We ran PBEsol+DMFT on the (1 0 0) surface of Ta-Rh-Al compound TaRh2Al (space group #139) (4.0 Å thick) and found that its electronic heat capacity coefficient γ is 11.632 mJ/(mol K²). When LaRuOsSi2 (lanthanum ruthenium osmium silicide) (space group #119) is calculated with PBEsol+DMFT, the electronic heat capacity coefficient γ is 5.305 mJ/(mol K²). When CsFeSb (cesium iron antimonide) (space group #129) is calculated with PBEsol+DMFT, the electronic heat capacity coefficient γ is 22.434 mJ/(mol K²). We ran PBEsol+DMFT on La2CoGaSb (lanthanum cobalt gallium antimonide) (space group #123) and found that its electronic heat capacity coefficient γ is 6.410 mJ/(mol K²). We ran PBEsol+DMFT on ZrNiAl-type RuScSi and found that its electronic heat capacity coefficient γ is 2.211 mJ/(mol K²). Experimentally, RuScSi (Pnma) has a Sommerfeld coefficient of 12.09 mJ/(mol K²) (from 1.8 to 6 K, from the heat capacity, on a polycrystal). When the Nb-Mn-Al compound Nb2Mn3Al (space group #194) is calculated with PBEsol+DMFT, the electronic heat capacity coefficient γ is 64.14 mJ/(mol K²). We ran PBEsol+DMFT on the (1 0 0) surface of Nb-W-Mo compound Nb2WMo6 (space group #12) (12.1 Å thick) and found that its electronic heat capacity coefficient γ is 14.418 mJ/(mol K²). We ran PBEsol+DMFT on GeTiSe3 (space group #148) and found that its electronic heat capacity coefficient γ is 11.040 mJ/(mol K²). We ran PBEsol+DMFT on D022 Ni3Nb and found that its electronic heat capacity coefficient γ is 4.472 mJ/(mol K²). We ran PBEsol+DMFT on IrCo3Ni4Ge4 (iridium cobalt nickel germanide) (space group #156) and found that its electronic heat capacity coefficient γ is 33.38 mJ/(mol K²). We ran PBEsol+DMFT on LaCuO3 (space group R-3c) (+1% biaxial strain in the (0001) plane) and found that its electronic heat capacity coefficient γ is 3.790 mJ/(mol K²). When Ca2RhZn3 (space group R-3m) is calculated with PBEsol+DMFT, the electronic heat capacity coefficient γ is 8.064 mJ/(mol K²). We ran PBEsol+DMFT on Hf2VS4Te2 (space group C2/m) and found that its electronic heat capacity coefficient γ is 47.331 mJ/(mol K²). We ran PBEsol+DMFT on Ni4N3 (nickel nitride) (space group #139) (in the unit cell of Mn4N3) and found that its electronic heat capacity coefficient γ is 15.876 mJ/(mol K²). When CaCo2Sb2 (calcium cobalt antimonide) (space group #139) is calculated with PBEsol+DMFT, the electronic heat capacity coefficient γ is 28.930 mJ/(mol K²). We ran PBEsol+DMFT on Mg4PdRh (space group Cmmm) and found that its electronic heat capacity coefficient γ is 6.282 mJ/(mol K²). When the Co-Ir compound CoIr3 (space group #221) (-1.2% (001) biaxial strain) is calculated with PBEsol+DMFT, the electronic heat capacity coefficient γ is 16.752 mJ/(mol K²). When a sheet of ZrVS2Se2 (space group P2/m) (2 layers) is calculated with PBEsol+DMFT, the electronic heat capacity coefficient γ is 27.078 mJ/(mol K²). When the (100) surface of ScZrTi2P2 (space group I4mm) (3.7 Å film) is calculated with PBEsol+DMFT, the electronic heat capacity coefficient γ is 30.198 mJ/(mol K²). We ran PBEsol+DMFT on the Pt-Rh compound PtRh (space group #166) and found that its electronic heat capacity coefficient γ is 9.436 mJ/(mol K²). We ran PBEsol+DMFT on the Hf-Nb-Rh-Zn compound Hf2NbRh6Zn3 (space group #71) and found that its electronic heat capacity coefficient γ is 12.40 mJ/(mol K²). When IrCoIn2 (space group P4/mmm) is calculated with PBEsol+DMFT, the electronic heat capacity coefficient γ is 16.552 mJ/(mol K²). When the Fe-Ir-Zn compound Fe2Ir3Zn (space group #123) is calculated with PBEsol+DMFT, the electronic heat capacity coefficient γ is 41.064 mJ/(mol K²). When the Ni-In compound NiIn2 (space group #225) is calculated with PBEsol+DMFT, the electronic heat capacity coefficient γ is 3.471 mJ/(mol K²). We ran PBEsol+DMFT on YCr4C4 (space group I4/m) and found that its electronic heat capacity coefficient γ is 26.694 mJ/(mol K²). When the (1 0 0) surface of NbMoO4 (niobium molybdenum oxide) (space group #119) (4.0 Å thick) is calculated with PBEsol+DMFT, the electronic heat capacity coefficient γ is 21.810 mJ/(mol K²). When TaNbGe (tantalum niobium germanide) (space group #69) is calculated with PBEsol+DMFT, the electronic heat capacity coefficient γ is 4.854 mJ/(mol K²). We ran PBEsol+DMFT on Y2FePt3Si4 (yttrium iron platinum silicide) (space group #115) and found that its electronic heat capacity coefficient γ is 12.43 mJ/(mol K²). When the V-Ir-Rh compound VIr2Rh (space group #123) is calculated with PBEsol+DMFT, the electronic heat capacity coefficient γ is 5.164 mJ/(mol K²). When the Mn-Co compound Mn5Co (space group #65) is calculated with PBEsol+DMFT, the electronic heat capacity coefficient γ is 45.714 mJ/(mol K²). When the Mo-Rh compound MoRh (space group #65) is calculated with PBEsol+DMFT, the electronic heat capacity coefficient γ is 5.226 mJ/(mol K²). We ran PBEsol+DMFT on the Ni-Ir compound NiIr2 (space group #164) (in the unit cell of RuIr2) and found that its electronic heat capacity coefficient γ is 12.762 mJ/(mol K²).